compound & space group & system & experiment & method & calculated band gap [eV] \\
\hline
FeNi2Li3O6 & C2/m & - & - & r2SCAN & 0.00 \\
HgBaO2 & R-3m & -1.5% biaxial strain in (0001), no Poisson relaxation & - & PBE0@PBE & 4.67 \\
Zn2HgMgS4 & P3m1 & - & - & HSE06@PBE & 2.02 \\
TcNa3Cl6 & R-3 & - & - & r2SCAN & 0.74 \\
rutile SnO2 & - & - & band gap = 3.6 eV (300 K, optical) & HSE03 & 2.49 \\
BeMgZnTe3 & P3m1 & - & - & HSE06@PBE & 2.71 \\
V2SnTi3S4 & P-6m2 & - & - & PBE & 0.00 \\
Rb3As2Br9 & P-3m1 & - & - & HSE06 & 2.45 \\